We ran r2SCAN on CdO (P63/m) and found that its electronic band gap at the r2SCAN level without SOC is 0.50 eV. In experiments on CdO (phase not stated), the optical gap is 2.1 eV (table mostly from optical gaps).
We ran r2SCAN on FeSb2 (No. 140) (remark: metallic, and in good metals electrons carry most of the heat) and found that its bulk-to-shear modulus ratio is 2.72, its longitudinal sound velocity v_L is 3.82 km s⁻¹, its sound velocity v_T (shear mode) is 1.90 km s⁻¹, its average speed of sound is 2.13 km s⁻¹, its Θ_D is 231 K and its κ_ph,min is 0.56 W/(m K). As measured, FeSb2 (Pnnm) has a mean speed of sound of 3.05 km/s (powder, 50 K) and a Debye temperature of 327 K (from 270-560 K data, Mössbauer isomer shift).
When Ba2Al (No. 139) is calculated with r2SCAN+rVV10, the absorption cross section per particle volume (C_abs/V) for a small sphere immersed in water, 400 to 700 nm is 34 μm²/μm³ and the absorption cross section per particle volume (C_abs/V) for a small sphere immersed in water, 700 to 1350 nm is 8.9 μm²/μm³.
When Ba3TaO6 (No. 12) is calculated with r2SCAN, the Curie transition temperature is 87 K, the mean-field ordering temperature is 159 K, the Weiss temperature is 159 K and the bandwidth of the spin-wave dispersion is 290 meV.
We ran r2SCAN+rVV10 on Nd2H2I3Br (No. 156) and found that its effective mass of conduction electrons within the a–b plane is 1.4 mₑ and its c-axis electron effective mass is 0.71 mₑ.
When Ba2PdAu (P21/m) is calculated with r2SCAN, the absorption cross section per particle volume (C_abs/V) for a small sphere immersed in water, 400 to 700 nm is 22 μm²/μm³ and the absorption cross section per particle volume (C_abs/V) for a small sphere immersed in water, 700 to 1350 nm is 9.2 μm²/μm³.
We ran r2SCAN+rVV10 on NaLi2TaSe4 (No. 111) and found that its valence-band hole effective mass within the ab plane is 1.7 mₑ and its m_h* (∥ c) is 5.5 mₑ.
When ZnSc2O4 (No. 227) is calculated with r2SCAN+rVV10, the B_0 is 169 GPa.
We ran r2SCAN on ordered PtGa0.75Al0.25 (No. 146) and found that its average QTAIM charge of Pt is -1.14 e, its average QTAIM charge of Ga is 0.81 e and its average QTAIM charge of Al is 2.15 e.
When Zr3C (No. 71) is calculated with r2SCAN, the mean atomic volume is 19.3 A^3/atom.
When Zn2Sn2Sb3As(001) surface (No. 5) (terminated by half a plane of Sb over Zn) is calculated with r2SCAN+rVV10, the surface energy per unit area is 0.67 J/m^2.
When Ti2Rh5Ir (No. 38) is calculated with r2SCAN, the Re ε_r at 633 nm wavelength is 15 and the ε_2 at 633 nm is 40.
We ran PBEsol on TiAuAl (No. 194) and found that its lowest q = 0 optical phonon frequency ν_opt (minus sign if imaginary) is 86.20 cm-1.
When a Gd3Si5/GaAs(001) Schottky contact is calculated with r2SCAN, the interfacial energy per unit area (γ_int) is -0.20 J/m^2.
When YRu4B4 (No. 142) is calculated with PBEsol, the electron-phonon coupling strength is 0.69, the percentage of the electron-phonon coupling constant λ from the three lowest branches is 6 %, the superconducting critical temperature T_c is 6.3 K, the anisotropic T_c is 7.7 K, the critical temperature T_c estimated with McMillan's equation is 7.2 K and the T_c^AD is 7.4 K. As measured, YRu4B4 (I41/acd) has a superconducting temperature of 1.4 K.
When chalcopyrite AgGaS2 is calculated with HSE06, the theoretical smallest valence-to-conduction band separation at the same k-point is 2.25 eV. When it is measured, the band gap is 2.73 eV.
We ran r2SCAN on MgPtCuGa (No. 216) and found that its theoretical E_gap is 0.00 eV.
We ran the Boltzmann equation for a metal (r2SCAN, scaled by Ziman's formula, with PBEsol's spin-orbit correction) on Zr10In3Sb3 (No. 189) and found that its phonon-limited resistivity at 77 K from the Ziman formula (r2SCAN, including any spin-orbit correction) is 13.32 μΩ·cm.
We ran r2SCAN shifted to the HSE06 gap on Ag2CdZn3Ga2S8 (No. 1) and found that its zero-frequency electronic refractive index is 2.34, its ion-clamped dielectric constant is 5.49, its RI at 589 nm is 2.47, its Δn(λ → ∞) is 0.024, its optical birefringence at 589 nm is 0.025 and its optical absorption edge at 1 μm⁻¹ (direct transitions only) is 2.73 eV.
When Si vacancy in Al2Si2O7 (C2/c) is calculated with r2SCAN with HSE06 band edges (remark: further charges may be stable), the 0–0 transition energy for hole capture starting from charge state -3 is 3.89 eV, the structural relaxation energy after a defect of charge -3 captures a hole is 1.00 eV, the mean energy of the phonons coupled to hole capture by a centre of charge -3 is 71 meV, the Huang–Rhys factor (lower bound) for hole capture in the -3 charge state is 14.0, the classical activation energy for non-radiative capture of a hole by the defect with charge -3 is 2.09 eV and the luminescence band maximum for radiative capture of a hole by the defect with charge -3 is 2.89 eV.
We ran r2SCAN on La3Y4In4 (No. 71) and found that its V_zz(Y) is -4.50 ×10²¹ V/m² and its electric field gradient asymmetry η at the yttrium nucleus is 0.27.
When URuSn (No. 189) is calculated with r2SCAN (remark: metallic, and in good metals electrons carry most of the heat), the bulk-to-shear modulus ratio is 2.84, the longitudinal sound velocity v_L is 4.03 km s⁻¹, the sound velocity v_T (shear mode) is 1.97 km s⁻¹, the average speed of sound is 2.22 km s⁻¹, the Θ_D is 240 K and the κ_ph,min is 0.59 W/(m K).
When Ag2HgSiTe4 (No. 31) is calculated with LDA, the mean atomic volume is 30.1 A^3/atom.
When PaPuO4 (R-3m) is calculated with r2SCAN, the convex hull distance ΔE_hull is 0.0 meV per atom, the cohesive energy (E_coh) is 7.37 eV per atom, the D_calc is 10.99 g/cm³ and the spin-orbit-corrected formation energy per atom is -3.870 eV per atom.